Task: estimate the DFT (r2SCAN) result for V2O5 (Fdd2) (remark: signs depend on the cell's orientation).
Answer: electro-optic tensor element r42 -4.83 pm/V, electro-optic tensor element r33 -4.19 pm/V, electro-optic tensor element r51 -3.81 pm/V, electro-optic tensor element r23 -1.56 pm/V and electro-optic tensor element r13 -0.98 pm/V

Task: estimate the r2SCAN+rVV10 result for EuAgSb (P63/mmc, no. 194).
Answer: occupied Sb 5s band center relative to the Fermi level -9.98 eV, number of electrons in occupied 5p states per Sb atom 3.9 and occupied Sb 5p band center relative to the Fermi level -2.83 eV

Task: estimate the v2-sregTM result for Re incorporated on the Ti sublattice in Ti3Se4 (P63/m, no. 176) (1 in 12).
Answer: electronic DOS in a window of about ±0.4 eV centered on the Fermi energy 0.626 states/eV per atom

Q: What does DFT (r2SCAN) give for rock-salt YS (Fm-3m)?
A: The formation energy is -2.3 eV atom⁻¹.

Q: What does DFT (LDA) give for SrMgIn2 (Fm-3m) (remark: without LO-TO splitting)?
A: The maximum zone-center phonon frequency (no LO-TO splitting) is 155 1/cm.

Q: What does DFT (r2SCAN) give for MgAu2Al (P63/mmc, no. 194)?
A: The interband imaginary permittivity ε″ at 0.5 eV is 39, the interband imaginary permittivity ε″ at 0.75 eV is 19, the interband imaginary permittivity ε″ at 1 eV is 8.4, the interband imaginary permittivity ε″ at 1.25 eV is 8.7, the interband imaginary permittivity ε″ at 1.5 eV is 19 and the interband imaginary permittivity ε″ at 2 eV is 21.

When Bi2Te3 (R-3m) is measured, the volume is 33.87 Å³/atom (diffraction).
Q: What does rVV10 give for Bi2Te3 (Pnma)?
A: The atomic volume is 36 Å3/atom.

Q: What does r2SCAN with HSE06's shift give for non-crystalline InGeTeS (atomic ratio In:Ge:Te:S = 9:47:14:30) (remark: a learned potential made the glass; this method failed a lab check: Tauc gap, between like materials)?
A: The theoretical Eg (Tauc) is 0.545 eV.

Task: estimate the HSE06+D3(BJ) result for Ni3Nb2S8 (P-3m1, no. 164) (remark: not the ground state).
Answer: net spin moment 0.5 μ_B/atom

Q: What does DFT (r2SCAN) give for HfZrCu2Ga2 (P-6m2, no. 187)?
A: The atomic volume is 16 Å3/atom.

Q: What does LAK give for Sc2NbAs3 (I4/mmm)?
A: The theoretical bandgap energy is 0.0 eV.

Task: estimate the r2SCAN shifted to the HSE06 gap result for KGeH2 (P1, no. 1).
Answer: refractive index at 589 nm in a direction 13° from the a axis 2.08, 589 nm refractive index along an indicatrix axis inclined at 35° to b 2.13 and refractive index n for 589 nm light polarised at 48° to the c axis 2.67

Task: estimate the DFT (r2SCAN) result for the (120) face of α-Ta3P.
Answer: E_surf 2.6 J m⁻²

Task: estimate the DFT (r2SCAN) result for Au_i diffusion in ZnS (zinc-blende, q = +1) (remark: this method missed its lab check).
Answer: Em (3D) 0.73 eV

Q: What does r2SCAN+rVV10 give for LaBiCl6 (C2/m, no. 12)?
A: The number of electrons in occupied 3p states per Cl atom is 5.4 and the band center ε_3p − E_VBM of occupied Cl states is -1.48 eV.

Q: What does DFT (r2SCAN) give for MgAuIn2 (Cmcm)?
A: The bulk modulus B0 is 70 GPa.

Q: What does DFT (r2SCAN) give for Lu3TaO7 (C2221, no. 20)?
A: The Δa/a (%) per 1% ΔV/V is 0.53, the relative change in lattice constant b (%) for a volume expansion of 1% is 0.28 and the linear strain along c (%) per 1% increase in volume is 0.19.

Q: What does hybrid DFT (HSE06) give for SrMnF4 (Cmc21, no. 36)?
A: The theoretical minimum vertical gap between the valence and conduction bands is 5.00 eV.

Q: What does r2SCAN+rVV10 give for HfZrTi2Se2Te6 (Pm)?
A: The theoretical bandgap energy is 0.0 eV.

Q: What does r2SCAN+rVV10 give for WMo2Te2S4 (P3m1)?
A: The electric field gradient (EFG) Vzz at tungsten nuclei is -19.6 ×10²¹ V/m² and the asymmetry parameter of the electric field gradient at W is 0.00.

Task: estimate the r2SCAN+rVV10 result for Co3In3P4 (Fm-3m, no. 225).
Answer: atomic volume 16 Å3/atom

Q: What does r2SCAN+rVV10 shifted to the HSE06 gap give for CsInIBr (Pm, no. 6)?
A: The 589 nm index of refraction with vibration direction approximately normal to (100) is 2.04, the index of refraction for b-polarized light (589 nm) is 2.18 and the refractive index n for 589 nm light polarised at 6° to the c axis is 2.33.

Q: What does r2SCAN+D4 give for Ge2AsTe3Cl (R-3m, no. 166)?
A: The interlayer slip barrier per unit area is 1.58 meV/Å² and the interlayer sliding barrier (at the harder gap if there are two) is 1.68 meV/Å².

Task: estimate the r2SCAN+rVV10 result for Co substituting for Ni in Ti3NiS6 (P-31c) (1 in 4).
Answer: ΔE_sub 0.2 eV